Calculated properties

LDA predicts that a sheet of rhombohedral SbI3 (space group R-3) (2 layers) has a cleavage energy of 0.2 J/m^2.
r²SCAN gives TiMoB4 (space group Cmcm) a wavenumber of the softest optical phonon of 143 cm^-1, a highest zone-centre vibrational wavenumber excluding the longitudinal-optical (LO) shift of 880 cm^-1 and a r.m.s. frequency √⟨ω²⟩ of the vibrational modes of 556 cm^-1.
r²SCAN predicts that PbZrMo2S6 (space group P63/mcm, No. 193) has an enthalpy of formation of -1.1 eV per atom.
GGA-PBE gives a neutral Ti monovacancy (3-fold site) in MnNiTi2O6 (space group R3, No. 146) (periodic cell with 40 atoms) (remark: doubtful) a maximum atom-resolved spin moment of 4.059 Bohr magnetons.
r²SCAN+rVV10 gives NaTh2S6 (space group Pmm2, No. 25) a calculated band gap of 0.0 eV.
r²SCAN+rVV10 gives Na2TiS3 (space group C2/m, No. 12) an enthalpy of formation of -1.5 eV per atom.
r²SCAN+rVV10 predicts that a two-dimensional structure of Ge2Sb2Se5 (space group P-3m1, No. 164) (2-layer) has a cleavage energy of 0.3 J/m^2.
r²SCAN predicts that Hf2Pd (space group I4/mmm, No. 139) (-0.5% biaxial strain parallel to (001)) has a cell volume per atom of 19 A^3/atom. Experimentally, unstrained Hf2Pd (I4/mmm) has a volume of 19.48 Å³/atom (diffraction).